CsMnOSe (P4/nmm) by BEEF-vdW (remark: not the ground state) => theoretical VBM–CBM gap 0.00 eV
Ba₄Ca₃ (I4/mmm) by DFT (r2SCAN) => theoretical VBM–CBM gap 0.00 eV
Na₆Fe₂O₅ (Cm) by hybrid DFT (HSE06) => theoretical VBM–CBM gap 2.53 eV
NbNi3Pd2 (Cmmm) by DFT (r2SCAN) => theoretical VBM–CBM gap 0.00 eV
BaHBrCl (Pm), +1% biaxial strain in the (001) plane by hybrid DFT (HSE06) => theoretical VBM–CBM gap 6.24 eV
tetragonal CsPb₂Br₅ by hybrid DFT (HSE06) => theoretical VBM–CBM gap 3.87 eV; vs lab value: optical gap = 3.54 eV (tetragonal layered, powder, solid-state electronic absorption)
ordered Sn₀.₇₅Ge₀.₂₅Se (Cm) by MS0 => theoretical VBM–CBM gap 0.83 eV
ZnBeS₂ (I-42d), start: r²SCAN by GW (G₀W₀@r2SCAN) => theoretical VBM–CBM gap 4.72 eV
CdCoSe2 (P-4m2) by r2SCAN+rVV10 (remark: not the ground state) => theoretical VBM–CBM gap 0.45 eV
potassium tetrasilicate wadeite by r2SCANh => theoretical VBM–CBM gap 6.50 eV
C₁₃H₁₀F₃N₃O₂ (P-1) by hybrid DFT (HSE06) => theoretical VBM–CBM gap 3.26 eV
Na₃NbS₂Se₂ (Fmm2) by r2SCANh => theoretical VBM–CBM gap 2.39 eV
Ga₃BP₄ (R3m) by DFT (r2SCAN) => theoretical VBM–CBM gap 1.01 eV
GdZr₆TaO₁₆ (P1) by DFT (r2SCAN) => theoretical VBM–CBM gap 3.91 eV
Rb₃CoO₃ (P6₃/m) by hybrid DFT (HSE06) => theoretical VBM–CBM gap 3.21 eV
Zr4Ag3Pt5Sn4 (P-43m) by PBEsol+SOC => theoretical VBM–CBM gap 0.00 eV